Q: What does r2SCAN+rVV10 with HSE06 band edges give for a cubic TaN(100)/tetragonal Zr3GeO8(001) Schottky contact (remark: this method failed a lab check: a barrier's change between two metals on one substrate)?
A: The E_c − E_F at the interface is 1.58 eV and the E_F − E_v at the interface is 4.13 eV.

Task: estimate the r2SCAN meta-GGA result for SrGa2P4O14 [P-1] (temperature: 600 K).
Answer: κ_L ∥ a (within one 100 nm grain) 1.8 W/(m·K), intragrain lattice thermal conductivity along b for a grain size of 100 nm 1.9 W/(m·K) and lattice thermal conductivity along the c axis within a single 100 nm grain 1.5 W/(m·K)

Task: estimate the r2SCAN+U result for NpFrF6 [P-1].
Answer: hull distance 0.0 meV/atom and crystallographic density D_x 5.92 g/cm3

Q: What does r2SCAN meta-GGA give for FeSc2Ge2 [Pbam]?
A: The scandium electric field gradient (V_zz) is -0.72 ×10²¹ V/m², the Sc-site field-gradient asymmetry parameter is 0.11, the Sc NQCC (absolute value) is 3.84 MHz, the highest-frequency Sc NQR line is 0.822 MHz, the iron electric field gradient (V_zz) is -5.82 ×10²¹ V/m² and the Fe-site field-gradient asymmetry parameter is 0.24.

Q: What does r2SCAN meta-GGA give for TiTaWRh [F-43m]?
A: The average volume per atom is 15.7 Å³/atom.

Task: estimate the r2SCAN shifted to the HSE06 gap with spin–orbit coupling result for Sn2GeSe3 [P3m1].
Answer: refractive index perpendicular to the c axis at 589 nm 5.26 and refractive index for 589 nm light polarised parallel to the c-axis 5.53

Task: estimate the r2SCAN meta-GGA result for Ga6Dy [P4/nbm].
Answer: DOS at E_F 0.14 per eV per atom

Task: estimate the r2SCAN meta-GGA result for SnGa2Ba3Ge [Imm2].
Answer: ħω_p 2.11 eV, √⟨v_F²⟩ 4.21 ×10⁵ m/s, ρλ 47.9 ×10⁻¹⁶ Ω m², minimum unscreened plasma frequency 0.77 eV, plasma frequency along the direction where it is highest 2.85 eV and product of resistivity and electron mean free path along the most favourable axis 27.1 ×10⁻¹⁶ Ω m²

Q: What does r2SCAN+rVV10 give for MnBiBa2Se5 [Cmc21]?
A: The theoretical band gap with SOC is 0.00 eV.

Task: estimate the r2SCAN+U result for FeAgFr2F6 [Fm-3m].
Answer: Fe spin moment magnitude (with SOC) 4.08 μB

Task: estimate the r2SCAN meta-GGA result for MoNiRu2 [P4/mmm].
Answer: unscreened free-carrier plasma energy ħω_p 5.98 eV, lowest principal unscreened plasma frequency 5.68 eV, energy of the lowest plasmon mode 10.01 eV, Q_LSP (−ε′/ε″) at 633 nm 0.22, solar energy absorption of an opaque layer 28 % and light transmittance τ_v of a 10 nm layer 7 %

Q: What does r2SCAN with spin–orbit coupling give for GaCuTeSe [Cc] (remark: The undoped crystal's own electrons and holes change the coefficient by 10 μV/K or more up to 10¹⁹ per cm³ at 900 K, and the second set's often at heavier doping and lower temperature too. Those values hang on the gap, and on giving electrons and holes the same relaxation time. r2SCAN usually makes a gap too narrow. HSE06 gives these bands a gap of 1.26 eV)?
A: The Seebeck coefficient at zero doping and 300 K with 1/τ(E) ∝ DOS(E) is -1021 uV/K, the Seebeck coefficient at zero doping and 600 K with 1/τ(E) ∝ DOS(E) is -512 uV/K and the Seebeck coefficient at zero doping and 900 K with 1/τ(E) ∝ DOS(E) is -334 uV/K.

When Tl3AsS3 (R3m) is measured, the volume is 26.41 Å³/atom (diffraction).
Task: estimate the MS0 result for ellisite (Tl3AsS3).
Answer: average volume per atom 28.3 Å³/atom

Q: What does r2SCAN+D3(BJ)-ATM give for a (010) slab of Ir5Mo [C2/m] (7.7 Å thin film)?
A: The surface energy γ is 3.58 J/m².

Task: estimate the MACE-MPA-0 (machine-learned potential) result for CuAg2AsS4 [I-4].
Answer: lowest zone-center optical phonon frequency (negative if imaginary) 31.87 1/cm

Q: What does r2SCAN meta-GGA give for SnGe4O9 [C2] (remark: signs depend on the cell's orientation)?
A: The r61^ion is -13.1 pm/V, the r63^ion is -7.20 pm/V, the r22^ion is -5.57 pm/V, the r41^ion is -4.59 pm/V, the r43^ion is -3.95 pm/V and the r12^ion is -2.72 pm/V.

Task: estimate the r2SCAN+rVV10 result for AlYC [Cmcm].
Answer: 11 component of the elastic stiffness tensor in Voigt notation 289 GPa, 12 component of the elastic stiffness tensor in Voigt notation 72.3 GPa, 13 component of the elastic stiffness tensor in Voigt notation 50.4 GPa, 22 component of the elastic stiffness tensor in Voigt notation 175 GPa, 23 component of the elastic stiffness tensor in Voigt notation 20.0 GPa and 33 component of the elastic stiffness tensor in Voigt notation 263 GPa

Q: What does r2SCAN+D3(BJ)-ATM give for the (100) surface of SrSnS2 [P21/m] (12.6 Å film)?
A: The surface electron affinity is 3.31 eV.

Task: estimate the WC result for InGaAlP3 [Cc] (remark: doubtful: it includes the strain energy of another functional's geometry).
Answer: enthalpy of formation -0.39 eV per atom

Task: estimate the r2SCAN+SOC result for SnPt2VCa [I-4m2].
Answer: average volume per atom 19.9 Å³/atom

Q: What does r2SCAN meta-GGA give for GaPtPd6 [P4/mmm]?
A: The spectral reflectance R(λ) at 450 nm is 60 %, the spectral reflectance R(λ) at 550 nm is 65 %, the spectral reflectance R(λ) at 633 nm is 70 % and the spectral reflectance R(λ) at 650 nm is 71 %.

Q: What does r2SCAN meta-GGA give for SrSmCuSe2S [Cmcm]?
A: The VB1–VB2 splitting is 0.00 eV.

Q: What does r2SCAN meta-GGA give for a (100) slab of GaSiO3 [I41/a]?
A: The surface energy γ is 0.92 J/m².

Q: What does r2SCAN meta-GGA give for TiTa2Ir9 [P4/mmm]?
A: The average volume per atom is 14.6 Å³/atom.